| Compound | Symmetry | System | Method | Result | lab value |
|---|---|---|---|---|---|
| monoclinic Ga4Au2Pd | No. 12 | - | r²SCAN | ε_2^inter(3 eV) 15; ε_2^inter(5 eV) 5.3 | - |
| cubic Sn8IrZn3 | No. 221 | - | MACE-MPA-0 (machine-learned potential) | lowest optical phonon frequency at Γ (imaginary shown as negative) 41.74 cm-1 | - |
| iridarsenite (IrAs2) | P21/c | - | PBE0 | calculated bandgap energy 2.06 eV | optical gap = 1.0 eV (arsenopyrite type, powder, 298 K, approximate value, diffuse reflectance) |
| orthorhombic HfCr3Cu2S8 | No. 53 | - | r²SCAN | occupied S 3p band center relative to the Fermi level -3.39 eV | - |
| Ta-terminated TaN(10−11) (tungsten carbide structure)/Bi(0001) interface | - | - | r2SCAN+rVV10 | reversible work per unit area to separate the interface into two free surfaces 1.66 J/m2; work of adhesion W_ad (at most 2γ_metal) 0.62 J/m2; wetting angle θ 0 °; interfacial separation 2.72 angstrom | - |
| triclinic CoCe6Br10 | No. 2 | - | r2SCAN+rVV10 | saturation magnetisation μ_0M_s 0.14 T | - |
| In0.9375Al0.0625As0.875Sb0.125/In0.6875Al0.0625Ga0.25As0.75Sb0.25 grown on GaSb(001) | - | - | HSE06+SOC | VBM of In0.9375Al0.0625As0.875Sb0.125 relative to In0.6875Al0.0625Ga0.25As0.75Sb0.25 -0.102 eV; calculated E_g(In0.9375Al0.0625As0.875Sb0.125) 0.250 eV | - |
| monoclinic In5CuTe8 | No. 5 | - | r2SCAN+rVV10 | linear pressure coefficient of E_g 29.1 meV/GPa; calculated band gap volume deformation potential -0.89 eV; calculated V(∂E_g^dir/∂V) -0.89 eV; inverse volume compressibility 30.5 GPa | - |
| AsTeS2 | P1 | holes | HSE06+SOC | thermopower S with 1e+18 carriers/cm³ at 900 K 699 uV/K; thermopower S with 1e+19 carriers/cm³ at 900 K 502 uV/K; thermopower S with 1e+20 carriers/cm³ at 900 K 304 uV/K; thermopower S with 1e+21 carriers/cm³ at 900 K 105 uV/K | - |
| tetragonal MgYLa2 | No. 139 | - | r²SCAN | Drude plasma frequency 1.88 eV; root mean square (RMS) electron velocity on the Fermi surface 2.29 ×10⁵ m/s; ρλ 34.2 ×10⁻¹⁶ Ω m²; minimum plasma frequency 1.72 eV; maximum plasma energy ħω_p 1.95 eV; electrical resistivity times electron mean free path (ρ·λ) for transport along the best axis 31.7 ×10⁻¹⁶ Ω m² | - |
| cubic Laves phase Cr2Ta | - | - | r²SCAN | average volume per atom 13.6 A^3/atom | Cr2Ta (P63/mmc): volume = 14.11 Å³/atom (diffraction) |
| monoclinic Au5Pd4Y | No. 12 | - | r²SCAN | Drude plasma frequency 4.29 eV; root mean square (RMS) electron velocity on the Fermi surface 6.27 ×10⁵ m/s; ρλ 18.1 ×10⁻¹⁶ Ω m²; minimum plasma frequency 3.64 eV; maximum plasma energy ħω_p 4.70 eV; electrical resistivity times electron mean free path (ρ·λ) for transport along the best axis 15.4 ×10⁻¹⁶ Ω m² | - |
| orthorhombic NiCa | No. 63 | - | r²SCAN | wavelength of the dip in R(λ) 560 nm; R at the reflectance dip 47 % | - |
| tetragonal ordered Mg0.5Zn0.5Te | No. 122 | interstitial H (H(i)), at the chemical potential limit most favorable to the defect | r2SCAN+rVV10 with HSE06 band edges | energy of defect formation with the Fermi level at the gap centre 1.80 eV | - |
| triclinic C12H4F4Cl2Se2 | No. 2 | -1% [010] uniaxial strain | r2SCAN+D3(BJ) | calculated lowest direct bandgap 1.881 eV | - |
| monoclinic ordered Hf0.5Ti0.5I3 | No. 12 | - | r2SCAN+U+rVV10 shifted to the HSE06 gap | n_∞ 2.35; ε_∞ 5.54; long-wavelength Δn 0.345; birefringence (λ = 589 nm) 0.366; threshold energy for direct absorption of 1 per micrometer 1.84 eV | - |
| monoclinic Sn2MgSe4 | No. 12 | calculated at 300 K | r2SCAN+rVV10 | lattice thermal conductivity along the a axis within a single 100 nm grain 0.65 W/(m K); κ_L ∥ b (within one 100 nm grain) 0.97 W/(m K); lattice thermal conductivity along the c axis within a single 100 nm grain 0.73 W/(m K) | - |
| tetragonal Rh2CaSi2 | No. 139 | valence-band holes | HSE06+SOC | thermopower S with 1e+18 carriers/cm³ at 900 K 3 uV/K; thermopower S with 1e+19 carriers/cm³ at 900 K 3 uV/K; thermopower S with 1e+20 carriers/cm³ at 900 K 2 uV/K; thermopower S with 1e+21 carriers/cm³ at 900 K 2 uV/K | - |
| hexagonal Ta3ScS6 | No. 193 | - | HSE06 | total magnetic moment per atom 0.00 μ_B/atom | - |
| monoclinic Ca4LaO10B3 | No. 8 | - | optB86b-vdW | average volume per atom 12.9 A^3/atom | volume = 13.01 Å³/atom (diffraction) |
| monoclinic Lu3GdS6 | No. 11 | - | r²SCAN | saturation magnetisation μ_0M_s 0.37 T | - |
| orthorhombic KH2PO4 | - | - | r²SCAN | constant-volume specific heat capacity at 298 K 0.801 J/g·K | - |
| Ac4N2Se2S | C2/m | - | r2SCAN+rVV10 | EFG V_zz (N) -1.56 ×10²¹ V/m²; quadrupole asymmetry parameter for nitrogen 0.70; unsigned quadrupole coupling constant (QCC) of N 0.772 MHz; highest N NQR frequency 0.714 MHz; EFG V_zz (Se) -1.66 ×10²¹ V/m²; quadrupole asymmetry parameter for selenium 0.57 | - |
| trigonal Ti6O | No. 162 | - | PBEsol+DMFT at 600 K with a fixed double counting | share of the density of states projected onto magnetic ions at the poorer gap edge in dynamical mean-field theory (0 if there is no gap or a wide band sets it) 0.00 % | - |
| monoclinic PbZrBa2O6 | No. 12 | - | PBEsol | enthalpy of formation -2.59 eV/atom | - |
| trigonal CuMgYP2 | No. 156 | calculated at 300 K | r²SCAN | cutoff frequency for 50% of the phonon heat transport in 100 nm grains 90 cm-1; cutoff frequency for 90% of the phonon heat transport in 100 nm grains 210 cm-1 | - |
| monoclinic Cr2Rb5S6 | No. 15 | - | r2SCAN+rVV10 | EFG V_zz (Cr) -2.82 ×10²¹ V/m²; quadrupole asymmetry parameter for chromium 0.47; unsigned quadrupole coupling constant (QCC) of Cr 10.2 MHz; highest Cr NQR frequency 5.30 MHz | - |
| monoclinic ZnTlLiSe2 | No. 12 | - | r2SCAN shifted to the HSE06 gap | n_∞ 2.62; ε_∞ 6.87; index of refraction at 589 nm 2.91; long-wavelength Δn 0.162; birefringence (λ = 589 nm) 0.259; threshold energy for direct absorption of 1 per micrometer 2.45 eV | - |
| LaNiZn2Ga | Imm2 | - | r²SCAN | 5d orbital population per La atom (occupied states) 2.5; occupied La 5d band center relative to the Fermi level -2.25 eV; 4f orbital population per La atom (occupied states) 0.2; occupied La 4f band center relative to the Fermi level -1.47 eV; 3d orbital population per Ni atom (occupied states) 8.9; occupied Ni 3d band center relative to the Fermi level -1.67 eV | - |
| tetragonal Sn2ZnK2Se6 | No. 130 | - | r2SCAN+rVV10 shifted to the HSE06 gap | n(E ⊥ c) at 589 nm 2.45; refractive index for 589 nm light polarised parallel to the c-axis 2.78 | - |
| rock-salt YbP | - | - | PBE+D3 | isotropic shear modulus 43.8 GPa; polycrystalline Young's modulus E 109 GPa; aggregate Poisson's ratio 0.248; stiffness matrix element C11 193 GPa; stiffness matrix element C12 11.9 GPa; stiffness matrix element C13 11.9 GPa | C11 = 270.3 GPa (NaCl structure, single crystal, Brillouin scattering), C12 = 150.4 GPa (NaCl structure, single crystal, Brillouin scattering) |
| La4Cu3Ge | Pmm2 | +2.4% biaxial strain in the (001) plane | PET-MAD-S 1.6 (machine-learned potential) | lowest optical phonon frequency at Γ (imaginary shown as negative) 43.06 cm-1 | - |